Task: estimate the DFT-PBEsol result for a (110) slab of CaPd₂Sb (space group Pnma, no. 62) (film 7.8 angstroms in thickness).
Answer: computed E_gap 0.0 eV

Task: estimate the DFT-r2SCAN result for Ni₅ZnSe (space group P4/mmm, no. 123).
Answer: interband contribution to ε2 at 3 eV 9.8 and interband contribution to ε2 at 5 eV 5.9

Task: estimate the r²SCAN with HSE06 band edges result for Ba vacancy in Ba2WO3F4 (space group Cc) (site 4a at 0 0.12 0).
Answer: zero-phonon line (ZPL) for electron capture at q = -1 3.45 eV, Franck–Condon shift for electron capture at charge -1 1.64 eV, mean phonon energy ħω for electron capture at q = -1 62 meV, lower bound on the electron–phonon coupling strength (Huang–Rhys S) for electron capture at defect charge -1 26.6, classical ΔEb for nonradiative electron capture at charge -1 0.49 eV and peak emission energy Eem for electron capture at charge -1 (if radiative) 1.80 eV

Task: estimate the DFT-HSE06 result for Cd₄ZnTe₅ (space group I-4m2, no. 119).
Answer: lattice parameter a 4.572 angstrom, unit-cell parameter c 32.54 angstrom, volumetric mass density 5.630 g/cm³ and mean nearest-neighbor separation 2.793 angstrom

Task: estimate the r²SCAN+rVV10 result for GeB₂O₃F₂ (space group P31m, no. 157).
Answer: oxygen 2p occupation number per atom 4.9, centre of gravity of the occupied O 2p states with respect to the top of the valence band -4.42 eV, fluorine 2p occupation number per atom 5.5 and centre of gravity of the occupied F 2p states with respect to the top of the valence band -4.22 eV

Q: What does DFT-r2SCAN give for skutterudite CeOs₄Sb₁₂?
A: The m(Ce) is 1.00 Bohr magnetons and the m(Os) is -0.10 Bohr magnetons.
As measured, it has an ordered moment of 0.07 μB (skutterudite, for Ce, 0.1 K, neutron diffraction).

Task: estimate the PET-MAD-S 1.6 (machine-learned potential) result for IrGa₂ (space group P-62m, no. 189).
Answer: E_f -0.4 eV atom⁻¹

Task: estimate the DFT-HSE06 result for Y₂HfTi₃Ir₄ (space group C222, no. 21) (uniaxial [100] strain of +1.6%, laterally clamped).
Answer: computed E_gap 0.0 eV

Q: What does r²SCAN+U give for V₂O₃ (space group P-1, no. 2)?
A: The mean Bader atomic volume of vanadium is 8.0 Å³ and the mean Bader atomic volume of oxygen is 11.0 Å³.

Q: What does DFT-r2SCAN give for Ca₂NiPd₃As₄ (space group P-4m2, no. 115)?
A: The absorption cross section per unit volume of a small sphere in water from 400 to 700 nm is 29 μm²/μm³ and the absorption cross section per unit volume of a small sphere in water from 700 to 1350 nm is 5.6 μm²/μm³.

Q: What does r²SCAN+D3(BJ)-ATM give for neutral Liᵢ in Sr₂SiS₄ (space group Ama2, no. 40) (28 atoms per supercell)?
A: The net spin magnetic moment per cell is 1 Bohr magnetons and the maximum atom-resolved spin moment is 0.083 Bohr magnetons.

Task: estimate the DFT-r2SCAN result for epsilon1-Cu₃Ge (space group Pmmn, no. 59) (+2.4% uniaxial strain parallel to [010]).
Answer: density of electronic states g(E) within roughly 0.2 eV on either side of the Fermi level 0.260 states/eV per atom, total energy per atom referenced to zero strain 2.189 meV per atom and σ (uniaxial, tension positive) 2.557 GPa

Task: estimate the optB86b-vdW result for PdSe2 (space group Pbca) (-1% uniaxial strain along [100]).
Answer: V/N 20 Å^3/atom
Experiment gives unstrained PdSe2 (Pbca) a volume of 21.20 Å³/atom (diffraction).

Task: estimate the r²SCAN+U result for K₂MgMnF₆ (space group P4/mmm, no. 123).
Answer: energy above the hull (EAH) 6 meV per atom and volumetric mass density 3.30 g/cm³

Task: estimate the r²SCAN with HSE06 band edges result for V_Sr in ferroelectric SrBi₂Ta₂O₉ (defect formation energy minimized over growth conditions) (remark: further charges may be stable).
Answer: defect formation energy ΔHD,q (q = -1, EF = EV) 3.96 eV and defect formation energy ΔHD,q (q = -2, EF = EV) 4.88 eV

Q: What does DFT-PBEsol give for Ba2Sr2P2O (space group I4/mmm) (+2% biaxial strain in the (001) plane)?
A: The frequency of the lowest Γ-point optical mode (negative values denote imaginary frequencies) is 31.76 cm⁻¹.

Task: estimate the r²SCAN+U result for Li4ZnFeO6 (space group C2).
Answer: b-axis electron effective mass 3.7 mₑ, me* (15° from c*) 4.5 mₑ and effective mass of electrons at an angle of 15° to the crystallographic a axis 48 mₑ

Q: What does DFT-r2SCAN give for K₂Ti(BO₃)₂ (space group R-3m, no. 166)?
A: The modulus of rigidity is 43.4 GPa, the E is 112 GPa, the Poisson ratio (ν) is 0.29, the volumetric mass density is 3.11 g/cm³, the bulk modulus under hydrostatic loading is 69.4 GPa and the universal anisotropy is 7.5.

Q: What does DFT-r2SCAN give for Na2CuCl4 (space group C2/m)?
A: The magnetization M is 0.0 μB per atom.

Q: What does DFT-r2SCAN give for HfTi2Mn9 (space group C2/m)?
A: The g(EF) is 0.58 per eV per atom.

Q: What does DFT-PBEsol give for Pu₂Pt₂In (space group P4/mbm, no. 127) (remark: not the ground state; without LO-TO splitting)?
A: The maximum zone-center phonon frequency (no LO-TO splitting) is 137 cm⁻¹.

Task: estimate the DFT-r2SCAN result for Ba2Ag2SeSF2 (space group P4mm).
Answer: me* (∥ ab) 0.36 mₑ and electron effective mass along the c axis 0.49 mₑ

Q: What does r²SCAN+rVV10 give for C₄H₁₀N₄O₆ (space group P2₁/c, no. 14)?
A: The hole mass 3° off the a-axis is 1.9 mₑ, the hole effective mass along b is 30 mₑ and the mh at 3° to the (001) plane normal is 45 mₑ.

Task: estimate the DFT-r2SCAN result for EuOs2P2 (space group I4/mmm).
Answer: g(EF) 0.47 per eV per atom

Q: What does DFT-HSE06 give for RbK(N₃)₂ (space group I422, no. 97)?
A: The computed direct band gap is 5.53 eV and the computed Eg^SOC is 5.53 eV.

Task: estimate the r²SCAN+U result for TlSn₂VF₈ (space group P-1, no. 2).
Answer: me* (5° from c*) 4.8 mₑ, electron effective mass at 8° from [1−10] 46 mₑ and electron effective mass at 9° from [110] 49 mₑ

Task: estimate the r²SCAN+rVV10 result for SiCl₂ (space group Pnma, no. 62).
Answer: modulus of rigidity 7.1 GPa, E 17.8 GPa, Poisson ratio (ν) 0.25, volumetric mass density 2.02 g/cm³, bulk modulus under hydrostatic loading 10.3 GPa and universal anisotropy 3.9

Task: estimate the DFT-HSE06 result for Os_Ta in amorphous Ta₂₈.₅₇O₇₁.₄₃ (at.%) (average over sites) (remark: this method failed its lab check; a learned potential made the glass).
Answer: effective on-site correlation energy U at charge 0 0.91 eV, effective on-site correlation energy U at charge -1 0.61 eV and effective on-site correlation energy U at charge -2 0.59 eV

Q: What does PET-MAD-S 1.6 (machine-learned potential) give for RbNaS (space group F-43m, no. 216)?
A: The frequency of the lowest Γ-point optical mode (negative values denote imaginary frequencies) is 103.4 cm⁻¹.

Q: What does r²SCAN+rVV10 give for ZnSiAs₂(110) deposited on AgGaS₂(110), lattice match 2 (remark: this method missed its lab check)?
A: The valence band offset (ZnSiAs₂ relative to AgGaS₂) is 0.70 eV and the conduction band offset (ZnSiAs₂ relative to AgGaS₂) is 0.45 eV.

Q: What does r²SCAN+rVV10 give for L-Mg₂NF?
A: The E_f is -2.1 eV atom⁻¹.

Q: What does r²SCAN+rVV10 give for C₄H₂₀I₈N₂O₄Sb₂ (space group P2₁/c, no. 14)?
A: The electron DOS mass mde is 6.5 mₑ, the electron effective density of states (Nc) at room temperature is 4.2e+20 cm^-3, the E_CB2 − E_CB1 is 0.00 eV, the hole mass is 0.63 mₑ, the hole DOS effective mass is 0.59 mₑ and the valence-band effective DOS at room temperature is 1.2e+19 cm^-3.